Ag2O3(010) covered by CaO(100)
functional: r2SCAN+rVV10
W_sep: 1.71 J/m^2
shortest nearest-neighbour distance across the interface: 2.14 Å
dipole-induced potential shift at the interface: -2.26 eV

D03 triiron aluminide, +2% (001) biaxial strain
functional: LDA
remark: doubtful: the run may have ended in a false, metastable or unconverged electronic or spin state
softest optical mode frequency at q = 0 (negative if unstable): 225.2 cm^-1

Hf6NiBi2 [P-62m, no. 189]
functional: r²SCAN
distance between the nearest hafnium and nickel atoms: 2.59 Å
distance between the nearest hafnium and bismuth atoms: 3.02 Å

Ag4SiGeS6 [Cm], at 6 GPa
functional: MS1
theoretical smallest direct gap: 1.563 eV

KAcTiO4 [P4/nmm]
functional: r²SCAN
distance to the convex hull: 0.0 meV per atom
cohesive energy Ec: 6.16 eV per atom
crystal density: 6.07 g/cm^3
formation energy per atom including spin-orbit coupling: -3.243 eV per atom

Ba3FeSb2O6 [P-3m1, no. 164], (10-10) face, 15.0 Å thick layer
functional: PBEsol
remark: not the ground state
near-Fermi-level density of states (DOS, window half-width ≈ 0.2 eV): 0.398 states/eV per atom
spin polarization near EF: -54.33 %
largest atomic spin magnetic moment: 3.461 μB

indium antimonide
functional: HSE06+D3
theoretical E_gap: 0.6 eV
observed: band gap 0.18 eV (sphalerite, at Γ)

KYC8O8 [P4/mcc]
functional: r²SCAN
atomic volume: 12 Å³ per atom
observed: volume 12.43 Å³/atom (diffraction)

Cs6PbCl8 [R-3, no. 148]
functional: r2SCAN+rVV10 shifted to the HSE06 gap
zero-frequency electronic refractive index: 1.69
high-frequency relative permittivity: 2.85
RI at 589 nm: 1.72
Δn (long-wavelength limit): 0.003
birefringence at 589 nm: 0.003
Abbe number: 34

4H-silicon carbide, oxygen–phosphorus complex (O_C–P_C)
functional: HSE06
E(+3/+1) - E_VBM: 1.26 eV
E_CBM - E(+3/+1): 1.88 eV

LaZrRh2 [P4/mmm]
functional: r²SCAN
product of resistivity and electron mean free path along the least favourable axis: 12.7 ×10⁻¹⁶ Ω m²

Cs2RuI2F4 [C2/m, no. 12]
functional: r2SCAN+rVV10
electron effective mass m*: 9.00 mₑ

Mg4Rh3Pt [I4/mmm, no. 139]
functional: r²SCAN
rigidity modulus: 67.3 GPa
tensile modulus: 172 GPa
Poisson's ratio: 0.28
crystal density: 8.39 g/cm^3
K: 131 GPa
universal elastic anisotropy (AU): 0.32

Rh3InSnSe2 [R-3m, no. 166], conduction-band electrons
functional: r2SCAN + spin-orbit coupling
remark: The undoped crystal's own electrons and holes change the coefficient by 10 μV/K or more up to 10²¹ per cm³ at 300 K, up to 10²¹ at 600 K and up to 10²¹ at 900 K, and the second set's often at heavier doping and lower temperature too. Those values hang on the overlap, and on giving electrons and holes the same relaxation time. r2SCAN can close a real gap. HSE06 gives these bands no gap
thermopower at 300 K for a doping level of 1e+18 cm⁻³: -17 μV K⁻¹
thermopower at 300 K for a doping level of 1e+19 cm⁻³: -17 μV K⁻¹
thermopower at 300 K for a doping level of 1e+20 cm⁻³: -19 μV K⁻¹
thermopower at 300 K for a doping level of 1e+21 cm⁻³: -25 μV K⁻¹

Ag2GeSeTe2 [Cmc21, no. 36]
functional: PET-MAD-S 1.6 (machine-learned potential)
K0: 43 GPa

V3Au [Cmmm, no. 65]
functional: r²SCAN
density of states at the Fermi level: 0.67 per eV per atom